Computed values

DFT (r2SCAN) gives tetragonal LaY2Ni (space group P4/mmm) a nearest neighbours (Y–Ni) of 2.92 Å and a nearest neighbours (La–La) of 3.45 Å. DFT (r2SCAN) predicts that rhombohedral MgSn2Bi2 (space group R-3m) has a formation energy of 0.01 eV per atom. r²SCAN with HSE06's shift predicts that amorphous Si75B25 oxide (remark: a learned potential made the glass) has a calculated Tauc gap of 8.29 eV and a refractive index at 633 nm of 1.458. r²SCAN with HSE06 band edges predicts that Cu on Mg's site in Mg2PN3 (space group Cmc21) (in the growth that favours it most) has a formation energy with Fermi level in mid gap of 1.40 eV. hybrid DFT (HSE06) gives orthorhombic MgNb3Ir2NiIn2 (space group Amm2) a volume of 16.5 Å³ per atom. When GaAs0.75Sb0.25 (alloy, F-43m) is measured, the band gap is 1.08 eV (film, 300 K, photoemission). GW (G₀W₀@r²SCAN) gives Ga4SbAs3 (space group Pm) a calculated band gap of 0.62 eV. DFT (r2SCAN) gives cubic ScWTcOs (space group F-43m) a reflectance (450 nm) of 65 %, a reflectance (550 nm) of 61 %, a reflectance (633 nm) of 58 % and a reflectance (650 nm) of 58 %. DFT (r2SCAN) predicts that monoclinic Ta2NbPt8 (space group C2/m) has a field gradient Vzz (Ta) of 2.86 ×10²¹ V/m², a quadrupole coupling size (Ta) of 219 MHz, a highest NQR line (Ta) of 45.9 MHz, a field gradient Vzz (Nb) of -2.33 ×10²¹ V/m² and a field gradient's asymmetry (Nb) of 0.03. DFT (r2SCAN) gives a (11-20)-oriented rhombohedral molybdenum trioxide surface (space group R3c) (terminated by 2 O over O) a calculated gap at face of 2.26 eV. PBEsol+DMFT gives monoclinic PtNi2Cu3 (space group Cm) a largest lasting moment of a d shell in the paramagnet of 0.337 μB, a largest instantaneous moment of a d shell of 1.017 μB and a mass enhancement of the quasiparticles of 1.811. hybrid DFT (HSE06) predicts that a vacancy on the Ca sublattice in orthorhombic CaZr2TeO8 (space group Cmmm) (remark: further charges may be stable) has a transition level above valence band (+2/0) of 0.74 eV, a transition level below conduction band (+2/0) of 3.19 eV, a transition level above valence band (0/-2) of 1.34 eV and a transition level below conduction band (0/-2) of 2.60 eV. DFT (r2SCAN) gives tetragonal Zr5Rh4Pd (space group P4/mmm) a unscreened plasma energy of free electrons of 5.70 eV, a least unscreened plasma energy over polarisations of 3.82 eV, a lowest plasmon of 11.37 eV, a plasmonic quality −ε1/ε2 at 633 nm of 0.60, a sunlight absorbed by an opaque piece of 37 % and a daylight through a 10 nm film of 48 %. In the lab, Sc2O3 (Ia-3) at ambient pressure shows an optical gap of 5.65 eV (polycrystal, Tauc analysis of the UV absorption edge). hybrid DFT (HSE06) gives B-type Sc2O3 (space group C2/m) (at 6 GPa) a calculated smallest direct gap of 5.626 eV. r²SCAN+U gives orthorhombic Ra2CrF6 (space group Cmce) a magnetisation of 0.31 T. r²SCAN+rVV10 with HSE06 band edges predicts that the potassium bromide (110) [Fm-3m]/bismuth indate (100) [Pna2_1] interface has a valence offset (film less substrate) of -0.781 eV and a conduction offset (film less substrate) of 0.896 eV. DFT (r2SCAN) gives the 121Sb Mössbauer spectrum of hexagonal Mn5Sb4 (space group P-6m2) a mean isomer shift against InSb of 0.04 mm/s. SCAN+rVV10 gives LaY2HfO (space group P4/mmm) a volume of 23.0 Å³ per atom. DFT (r2SCAN) gives orthorhombic Ba3In2WO9 (space group Immm) a hole mass (along a) of 0.44 m_e, a hole mass (along c) of 18 m_e and a hole mass (along b) of 48 m_e. MACE-MPA-0 (machine-learned potential) predicts that monoclinic LiAg2Sc3O6 (space group C2/m) has a lowest optical phonon at the zone centre (negative if imaginary) of 60.20 cm⁻¹. DFT (PBEsol) gives a (101)-oriented tetragonal Rh2AgZn3 surface (space group P4/mmm) (film 11.5 angstroms in thickness) a calculated band gap of 0.00 eV. r²SCAN + SOC predicts that monoclinic Ni5Pd2Pt2 (space group C2/m) has a magnetic anisotropy constant of 1.49 MJ/m³, a magnetic hardness parameter of 2.39, a bound on the energy product of 65 kJ/m³ and a spin magnetisation of 0.57 T. DFT (r2SCAN) gives Y2Co15Ni2 (space group R-3m) a volume of 12.6 Å³ per atom. r²SCAN+rVV10 with HSE06 band edges predicts that the boron nitride (110) [F-43m]/InGaAs2 (100) [P-4m2] [zincblende (110)] interface has a valence offset (film less substrate) of -3.07 eV and a conduction offset (film less substrate) of 2.16 eV. hybrid DFT (HSE06) predicts that holmium orthoferrite (HoFeO3) has an electronic permittivity of 4.96. DFT (r2SCAN) gives orthorhombic Ba2Cu2AsSb (space group Pmma) a formation energy of -0.86 eV per atom. DFT (r2SCAN) predicts that orthorhombic Y2PdPt (space group Pmc2_1) has a mean Bader charge (Y) of 1.69 e, a mean Bader charge (Pd) of -1.49 e and a mean Bader charge (Pt) of -1.89 e. r²SCAN+rVV10 predicts that orthorhombic Ag(NH3)2F·2NH3 (space group Pnna) has an electrons per atom (filled shells, Ag 4d) of 9.7, a band centre from the valence band top (filled shells, Ag 4d) of -2.53 eV, an electrons per atom (filled shells, N 2p) of 4.4, a band centre from the valence band top (filled shells, N 2p) of -5.15 eV, an electrons per atom (filled shells, H 1s) of 0.5 and a band centre from the valence band top (filled shells, H 1s) of -6.81 eV. TM gives a neutral Ne interstitial in BaAu6Si8 (space group R-3) (30-atom cell, from the pure elements) (remark: doubtful: it includes the strain energy of another functional's geometry) a formation energy of 2.41 eV. DFT (r2SCAN) predicts that rhombohedral SrCu2Sn (space group R-3m) has a resistivity times mean free path along worst axis of 38.7 ×10⁻¹⁶ Ω m². DFT (r2SCAN) predicts that monoclinic Tl2Ag(CO3)2 (space group C2/m) has a formation energy of -1.09 eV per atom. PET-OMat-S (machine-learned potential) gives L21 MnCo2Al a volume of 11.5 Å³ per atom. DFT (r2SCAN) predicts that orthorhombic AuAlSeTe (space group I2_12_12_1) has an electron effective mass of 0.09 electron masses.